Computed values

According to r2SCAN, Au2SiTeS2 (Fmmm) has an electronic permittivity by r2SCAN of 5.58.
According to PBEsol, GeSi6C (P3m1) has a density of states within about 0.2 eV of the Fermi level of 0.114 states/eV per atom.
According to r2SCAN, intermetallic Cr₂Co (Fd3̄m) ((111) biaxial strain, ε∥ = -1.5%, ε⊥ = 0) has a lowest optical phonon at the zone centre (negative if imaginary) of 141.0 cm⁻¹.
According to MACE-MPA-0 (machine-learned potential), the vanadium tungsten manganese germanide VWMnGe (F4̄3m) (remark: not the ground state) has a shear modulus (Hill average) of 29.98 GPa, a Young's modulus (Hill average) of 84.32 GPa, an elastic constant C11 of 170.2 GPa, an elastic constant C12 of 140.4 GPa, an elastic constant C44 of 47.62 GPa and a Poisson's ratio (Hill average) of 0.406.
According to r2SCAN+U+rVV10, WAlO₂Cl₄ (Cmcm) (remark: the magnetic order is undecided) has a largest atomic moment of 0.40 μB, a magnetisation of 0.06 T and a lead of parallel spins over the best other order of 0.0 meV per magnetic atom.
At the r2SCAN level, the silver gold fluoride AgAu₂F₈ (P2₁/c) shows a nearest neighbours (Au–F) of 1.91 Å and a nearest neighbours (Ag–F) of 2.10 Å.
At the r2SCAN+rVV10 level, C₁₀H₆Br₄Cl₂HgN₂ (P4̄b2) shows a shear modulus of 6.6 GPa, a Young's modulus of 17.5 GPa, a Poisson ratio of 0.32, a density of 3.28 g/cm³, a hydrostatic bulk modulus of 16.3 GPa and a universal anisotropy index of 0.91.
At the HSE06 level, SrPuB₂O₆ (R3̄) shows a calculated band gap of 3.12 eV.
At the EAM (force field) level, Ag4Co (Ibam) (+1.5% uniaxial strain along [100]) shows a volume of 16.7 Å³ per atom.
At the r2SCAN level, the magnesium gallium vanadium oxide Mg₂GaVO₆ (R3) shows a field gradient Vzz (Ga) of 13.2 ×10²¹ V/m², a field gradient's asymmetry (Ga) of 0.00, a quadrupole coupling size (Ga) of 54.6 MHz, a highest NQR line (Ga) of 27.3 MHz, a field gradient Vzz (V) of 3.18 ×10²¹ V/m² and a field gradient's asymmetry (V) of 0.00.
According to r2SCAN, intermetallic Ni₁₅AlSn₄ (P4/mmm) has a states at Fermi level with spin-orbit coupling of 0.51 per eV per atom.
According to r2SCAN, AlKSeTe (I2₁2₁2₁) (+3.6% strain along the [010] axis, no transverse cell relaxation) has a lowest optical phonon at the zone centre (negative if imaginary) of 41.54 cm⁻¹, a mean electronic relative permittivity of 4.605 and a long-wavelength refractive index (mean over directions) of 2.146.
At the PBEsol level, niobium monoxide (Pm3̄m) (pressure: 10 GPa) shows a volume of 11.8 Å³ per atom. In experiments on NbO (Pm-3m) at ambient pressure, the volume is 12.44 Å³/atom (diffraction).
At the r2SCAN level, the cobalt nickel arsenide Co₂Ni₉As (P4/mmm) shows an energy of formation of -0.04 eV per atom.
According to r2SCAN shifted to the HSE06 gap, PuCsSbO₆ (Imma) has a refractive index at long wavelengths of 2.05, an electronic permittivity of 4.22, a refractive index at 589 nm of 2.15, a birefringence at long wavelengths of 0.035, a birefringence at 589 nm of 0.063 and an onset of direct absorption at 1 per μm of 2.71 eV.
At the MACE-MPA-0 (machine-learned potential) level, intermetallic Sc₄Pt₃Zn (P4/mmm) shows an elastic constant C44 of 55.34 GPa, a Poisson's ratio (Hill average) of 0.329, a longitudinal speed of sound in a polycrystal of 4.208 km/s, a transverse speed of sound in a polycrystal of 2.124 km/s and an elastic Debye temperature of 270.4 K.
At the DD-r2SCANH level, C₁₈H₈N₄O₂ (C2/m) (pressure: 1 GPa) shows a calculated smallest direct gap of 3.739 eV.
At the r2SCAN+rVV10 level, melt-quenched amorphous Si₂₁.₅Mg₁₄.₉Ti₁.₉O₆₁.₇ (remark: a learned potential made the glass; this method failed its lab check; its conductivities tend to be low) shows a Allen-Feldman thermal conductivity (600 K) of 1.25 W/(m K).
At the PBEsol level, the beryllium mercury sulfide BeHg₃S₄ (I4̄2m) (+0.5% isotropic strain within the (001) plane) shows a lowest optical phonon at the zone centre (negative if imaginary) of 30.58 cm⁻¹.
According to r2SCAN, intermetallic Sr₃Mg₄Pt₄ (Immm) has a states at the Fermi level per eV per atom of its element (Sr 4d) of 0.36 and a states at the Fermi level per eV per atom of its element (Pt 5d) of 0.13.
According to r2SCAN+rVV10, NH₄In(C₂O₄)₂·2H₂O (P6₂22) has an elastic constant (C11) of 59.9 GPa, an elastic constant (C12) of 36.8 GPa, an elastic constant (C13) of 40.6 GPa, an elastic constant (C33) of 53.4 GPa and an elastic constant (C44) of 10.6 GPa.
At the HSE06 level, F_i at the Si₀.₅Ge₀.₅/Si(001) heterointerface (areal density 1.69 × 10¹⁴ cm⁻²) (remark: the alloy is an ordered stand-in) shows a segregation energy (from the interior of Si) of -0.02 eV, a segregation energy (from the interior of Si0.5Ge0.5) of -0.09 eV and a partition energy (inside Si0.5Ge0.5 less inside Si) of 0.06 eV.
According to r2SCAN, calcium pyrotantalate (C2/m) (T/K = 600) has a median free path (heat carriers) of 16 nm, a median speed (heat carriers) of 2.7 km/s and a median lifetime (heat carriers) of 5.9 ps.
At the PBEsol+U level, the lanthanum nickel ruthenium germanide LaNiRuGe₂ (I4̄m2) shows a density of states within about 0.2 eV of the Fermi level of 0.574 states/eV per atom.